Formula & Symmetry & System & observed & Method & Remark & Result \\
\hline
In2Ga2Sn & C2/m, #12 & - & - & DFT-r2SCAN & - & absorption of a small sphere in water (400 to 700 nm) 5.6 μm²/μm³; absorption of a small sphere in water (700 to 1350 nm) 1.7 μm²/μm³ \\
La2MnGaO6 & P21/c & - & - & r2SCAN+U & - & net moment 0.40 μB/atom \\
P-4m2 Ga2AsP(100) [zincblende (110)] on F-43m GaP(110) & - & - & - & r2SCAN+rVV10 & - & work of separation 2.13 J/m²; shortest distance across 2.34 Å; interface dipole -0.03 eV \\
CsAg2HfF8 & C2/m, #12 & - & - & DFT-r2SCAN & - & energy of formation -2.69 eV/atom \\
Rb2CrF8 & C2/m, #12 & - & - & DFT-r2SCAN & - & energy above hull 41 meV/atom; cohesive energy 3.57 eV/atom; density 2.93 g/cm³ \\
Y6Rh2Bi & Immm, #71 & - & - & DFT-r2SCAN & - & states at the Fermi level per eV per atom of its element (Y 4d) 0.80; states at the Fermi level per eV per atom of its element (Rh 4d) 0.24; states at the Fermi level per eV per atom of its element (Bi 6s) 0.038; states at the Fermi level per eV per atom of its element (Bi 6p) 0.12 \\
Sc5TlGa2 & I4/mcm, #140 & (102) slab & - & r2SCAN+rVV10 & - & work function 3.90 eV \\
Ba5B4TeO14 & P4/mnc, #128 & at 300 K & - & DFT-r2SCAN & - & frequency below which heat is carried (50%) 46 cm-1; frequency below which heat is carried (90%) 293 cm-1 \\
CsErZnSe3 & Cmcm & - & - & r2SCAN and r2SCAN+rVV10 & - & highest polar longitudinal frequency 247 cm-1 \\
Mg8CuZn2 & C2/m, #12 & - & - & DFT-r2SCAN & - & unscreened plasma energy of free electrons 6.44 eV; least unscreened plasma energy over polarisations 6.22 eV; lowest plasmon 11.39 eV; plasmonic quality −ε1/ε2 at 633 nm 1.4; sunlight absorbed by an opaque piece 18 %; daylight through a 10 nm film 17 % \\
fcc Pt(111) on top of orthorhombic PdGe(011) & - & - & - & r2SCAN+rVV10 & - & work of separation 3.14 J/m²; shortest distance across 2.33 Å; contact potential 1.09 eV \\
Ti2Ag & I4/mmm & - & - & r2SCAN+SOC & - & density of states within about 0.2 eV of the Fermi level 0.602 states/eV per atom; mean Fermi velocity 3.738 10⁵ m/s \\
AgCd2GaTe4 & I-42m, #121 & +1% biaxial strain in the (001) plane & - & DFT-HSE06 & - & theoretical smallest direct gap 1.299 eV; energy relative to the unstrained cell 0.906 meV/atom; mean in-plane stress, positive in tension 0.433 GPa \\
Sr2Cu2ZrSe5 & C2/m, #12 & (20-1) slab, terminated by half a layer of ZrSe2 over Cu, from the bulk band edges & - & DFT-HSE06 & - & surface electron affinity 5.13 eV \\
tetragonal BaSrTi2O6(100) [perovskite (110)]/monoclinic Ga2Se3(010) heterointerface & - & - & - & r2SCAN+rVV10 with HSE06 band edges & - & valence offset (film less substrate) -2.76 eV; conduction offset (film less substrate) -1.51 eV \\
amorphous 43.4SnO2–42.3ZnO–14.3In2O3 (mol%) & - & - & - & r2SCAN+rVV10 & a learned potential made the glass & density 6.436 g/cm³; Young's modulus 112.838 GPa; mean coordination of the cations 5.292; mean bond length 2.071 Å; formation energy -1.721 eV/atom \\
1T-silicon ditelluride & - & - & - & PBEsol+SOC & - & phonon-limited resistivity at 300 K 64.0 μΩ cm \\
LiInGa2 & P4/mmm, #123 & - & - & DFT-r2SCAN & - & phonon-limited resistivity at 300 K along the best direction in r2SCAN 10.24 μΩ cm; ratio of the highest to the lowest resistivity by direction in r2SCAN 1.02; phonon-limited resistivity at 77 K by Ziman's formula in r2SCAN 2.16 μΩ cm; rise of the phonon-limited resistivity with temperature at 300 K in r2SCAN 0.346 % per K; Drude lifetime of the electrons at 300 K in r2SCAN 5.1 fs; plasma energy in r2SCAN 9.65 eV \\
LiNi4Al3 & P4/mmm, #123 & - & - & DFT-r2SCAN & - & permittivity at 633 nm (ε1) -5.1; permittivity at 633 nm (ε2) 11 \\
film of In(101) on HfC(001) (rock salt type) & - & - & - & r2SCAN+rVV10 & - & work of separation 1.59 J/m²; work of adhesion (at most twice the metal's surface energy) 1.03 J/m²; contact angle 0 degrees; spacing 2.45 Å \\
HoAu3 & Pmmn, #59 & - & - & DFT-r2SCAN & - & resistivity times mean free path along worst axis 20.3 ×10⁻¹⁶ Ω m² \\
KC6 & P6/mmm, #191 & - & - & DFT-r2SCAN & - & density 2.17 g/cm³; energy above competing phases 8 meV/atom; cohesive energy 6.69 eV/atom; states at Fermi level 0.24 per eV per atom \\
C16H14Br2N2 & P2_1/c, #14 & - & - & r2SCAN+rVV10 & - & electron mass (at 6° from c) 6.7 m_e; electron mass (along b) 27 m_e; electron mass (at 6° from the normal to the bc plane) 44 m_e \\
inverse Heusler Fe2CoSi & F-43m & (110) surface, 7.8 Å film & - & DFT-HSE06 & - & work function 4.72 eV \\
Co2Ni2IrAl5 & P2/m & - & - & DFT-PBEsol & - & energy of formation -0.70 eV/atom \\
Ti3MnPd4 & P4/mmm, #123 & -0.8% biaxial strain in the (001) plane & - & DFT-PBEsol & - & volume 14.3 Å³/atom \\
tetragonal AgLaOS(001) on top of tetragonal ZnGa2Te4(100) & - & - & - & r2SCAN+rVV10 & - & work of separation 0.533 J/m²; shortest distance across 2.70 Å \\
ScCu2P2 & P-3m1, #164 & - & - & DFT-r2SCAN & - & bulk modulus 119 GPa \\
BaSrHgSn & P4/nmm & carriers: holes & - & a thermal average over PBEsol's bands (fitted to HSE06's, with spin-orbit coupling) & - & holes' conductivity mass on HSE06's bands 0.208 mₑ \\
C2H2AgN3 & P-1 & - & - & r2SCAN+rVV10 & - & energy above hull 272 meV/atom; cohesive energy 4.58 eV/atom; density 3.18 g/cm³ \\
rubidium tetrachloroaurate (RbAuCl4) & C2/c, #15 & - & optical gap = 2.37 eV (layered ABX4 type, monoclinic, powder absorption spectroscopy) & DFT-PBEsol & - & theoretical band gap 2.00 eV \\
Sc4SiAsTe2 & P2/m, #10 & - & - & DFT-r2SCAN & - & reflectance (450 nm) 37 %; reflectance (550 nm) 37 %; reflectance (633 nm) 42 %; reflectance (650 nm) 43 % \\